We ran r2SCAN on the Ba₂Pt₂Ag(011) surface (Immm) (outermost layer half a plane of Ag, subsurface Pt) and found that its direction-averaged surface stress (tensile positive) is 0.7 N/m.
We ran HSE06 on RaBiO₂Br (Cmcm) and found that its theoretical VBM–CBM gap is 4.08 eV.
We ran r2SCAN on Ti₃VSe₆ (R3̄) and found that its shear modulus G is 45.0 GPa, its Young's modulus is 107 GPa, its transverse contraction ratio is 0.19, its crystal density is 5.39 g cm⁻³, its bulk modulus −V(∂P/∂V) is 56.5 GPa and its universal anisotropy is 0.17.
When C₁₆H₈O₃ (P1̄) is calculated with r2SCAN+rVV10, the mean Bader effective charge Q_B of C is 0.17 e, the mean Bader effective charge Q_B of H is 0.09 e and the mean Bader effective charge Q_B of O is -1.17 e.
When Ru₆GeSi₂ (P6̄) is calculated with vdW-DF-C09, the cell volume per atom is 13.8 A^3/atom.
We ran r2SCAN+U on Tm₄FeSbO₁₀ (Pm) and found that its cell volume per atom is 12.5 A^3/atom.
We ran r2SCAN on CeFe₄Al₈ (I4/mmm) and found that its crystal density is 4.99 g cm⁻³, its decomposition energy (negative if stable) is -29 meV/atom, its cohesive energy is 4.31 eV atom⁻¹ and its electronic density of states at the Fermi level N(E_F) is 0.53 per eV per atom.
When thallium monosulfide (R3̄m) is calculated with r2SCAN, the magnetization M is 0.00 μB/atom.
When NiInSn (R3m) is calculated with r2SCAN, the density of states N(E) averaged over approximately E_F ± 0.2 eV is 0.561 states/eV per atom and the Fermi-surface average of v_F is 6.525 10⁵ m/s.
We ran HISS on ordered PbSe₀.₅Te₀.₅ (Pmm2) (+0.8% [010] uniaxial strain) and found that its theoretical VBM–CBM gap is 0.90 eV. Experiment gives unstrained PbSe0.5Te0.5 (alloy, Fm-3m) a band gap of 0.3 eV (300 K, optical gap).
When Ca2VIr3 (P63/mmc) is calculated with r2SCAN, the mean Bader atomic volume of calcium is 12.0 Å³, the mean Bader atomic volume of vanadium is 11.2 Å³ and the mean Bader atomic volume of iridium is 23.3 Å³.
We ran r2SCAN+rVV10 on amorphous 67.7SiO₂–26.5TiO₂–5.8Al₂O₃ (mol%) (remark: a learned potential made the glass) and found that its mean Born effective charge of aluminum is 2.81 e, its mean Born effective charge of oxygen is -1.79 e, its mean Born effective charge of silicon is 3.43 e and its mean Born effective charge of titanium is 3.94 e.
We ran r2SCAN+rVV10 on the stannite-type Cu₂CdGeTe₄(001) surface (outermost layer half a plane of Cu, subsurface 2 Te) and found that its Δz of surface Cu (positive away from the slab center) is -1.25 Å.
We ran HSE06 + spin-orbit coupling on electrons in ordered Mg₀.₅Cd₀.₅O (Cm) and found that its Seebeck coefficient S at T = 600 K and doping concentration 1e+18 cm⁻³ is -429 μV/K, its Seebeck coefficient S at T = 600 K and doping concentration 1e+19 cm⁻³ is -237 μV/K and its Seebeck coefficient S at T = 600 K and doping concentration 1e+20 cm⁻³ is -84 μV/K.
When Ba₃Mg₂As₄ (C2/m) (at T = 300 K) is calculated with r2SCAN+rVV10, the lattice component of thermal conductivity (κ_l) is 2.3 W m-1 K-1, the isotopically pure κ_ph is 2.4 W m-1 K-1, the lattice thermal conductivity including grain-boundary scattering (100 nm grains) is 1.7 W m-1 K-1, the lattice component of thermal diffusivity is 1.7 mm²/s, the isochoric heat capacity per unit volume is 1.35 MJ/(m³ K) and the C_v-weighted anharmonic phonon linewidth as % of frequency is 1.5.
We ran r2SCAN+rVV10 on ZnMnTeSe (R3m) (remark: without LO-TO splitting) and found that its highest phonon wavenumber at q = 0 (without LO–TO splitting) is 217 cm⁻¹.
When CrAg₂Au₈ (P1̄) is calculated with HSE06, the theoretical VBM–CBM gap is 0.00 eV.
We ran r2SCAN+rVV10 on C₁₁H₉N₃O (P1̄) and found that its C 2p electron count per atom (filled states) is 2.7, its centroid of the occupied C 2p PDOS (E_VBM = 0) is -4.93 eV, its H 1s electron count per atom (filled states) is 0.7, its centroid of the occupied H 1s PDOS (E_VBM = 0) is -5.98 eV, its O 2p electron count per atom (filled states) is 4.6 and its centroid of the occupied O 2p PDOS (E_VBM = 0) is -3.07 eV.
When AgRuO₃ (R3̄c) is calculated with r2SCAN (remark: elastically unstable), the crystal density is 6.71 g cm⁻³.
We ran r2SCAN+rVV10 with HSE06 band edges on Eu on Al's site in AlSb (F-43m) and found that its 0–0 transition energy for electron capture starting from charge state 0 is 1.08 eV, its Franck–Condon relaxation energy on electron trapping by the 0 charge state is 0.08 eV, its vertical emission energy for radiative electron capture by the 0 state is 1.00 eV and its FWHM at 300 K of the luminescence from electron capture by a centre of charge 0 is 0.15 eV.
When Ba₃ZnGa (Cmcm) is calculated with r2SCAN+rVV10, the unscreened intraband plasma energy is 2.77 eV, the smallest eigenvalue of the unscreened plasma frequency tensor is 1.54 eV, the lowest plasmon energy is 7.12 eV, the quasi-static Q_LSPR (−ε_1/ε_2) at 633 nm is 0.50, the solar absorptance of an opaque sample is 39 % and the VLT (10 nm film) is 32 %.
We ran r2SCAN with hybrid band edges on a-Al₀.₇Ti₀.₃O₁.₆₅ in contact with AlGaAs₂ (remark: a learned potential made the glass; this method failed its lab check) and found that its barrier height for electrons going from the semiconductor to the insulator is 0.657 eV and its barrier height for holes going from the semiconductor to the insulator is 3.669 eV.
We ran SevenNet-l3i5 (machine-learned potential) on half-Heusler YPdSb (-3.6% equibiaxial strain in (001)) and found that its ΔE vs. the undeformed cell is 25.76 meV/atom and its direction-averaged in-plane stress σ_ip (positive for tension) is -4.894 GPa.
We ran SevenNet-0 (machine-learned potential) on VNi₅ (F4̄3m) (remark: without LO-TO splitting) and found that its highest phonon wavenumber at q = 0 (without LO–TO splitting) is 486 cm⁻¹.
When Cs₂Rb₂Na₈AsP₃ (Fmm2) is calculated with rMS-RPBEl, the electron effective mass m* is 0.17 mₑ.
We ran PBEsol on LaGaAl (P6̄m2) and found that its bulk modulus K is 69 GPa.
When HfIr₆Ge₆ (P6/mmm) is calculated with r2SCAN, the ΔE_f is -0.22 eV atom⁻¹.
When RuS2 (P42/mnm) is calculated with PBEsol, the density of states N(E) averaged over approximately E_F ± 0.2 eV is 0.376 states/eV per atom.
We ran r2SCAN+U on CuCrF5 (C2/m) and found that its mean Bader effective charge Q_B of Cu is 1.47 e, its mean Bader effective charge Q_B of Cr is 2.11 e and its mean Bader effective charge Q_B of F is -0.72 e.
We ran r2SCAN+rVV10 on Sr₆IrPd (C2/m) and found that its elastic stiffness constant C11 is 42.0 GPa, its elastic stiffness constant C12 is 8.8 GPa, its elastic stiffness constant C13 is 14.6 GPa, its elastic stiffness constant C22 is 26.0 GPa, its elastic stiffness constant C23 is 9.6 GPa and its elastic stiffness constant C33 is 37.4 GPa.
When YCd₄O(BO₃)₃ (Cm) (with r2SCAN cell and atomic positions) is calculated with PBE0, the theoretical VBM–CBM gap is 4.48 eV.
When Zr2CAs (P63/mmc) is calculated with r2SCAN, the CIELAB lightness L* is 70, the CIELAB a* (+ red, − green) is 2, the yellowness (b*) is -1 and the C* value in CIELAB color space is 2.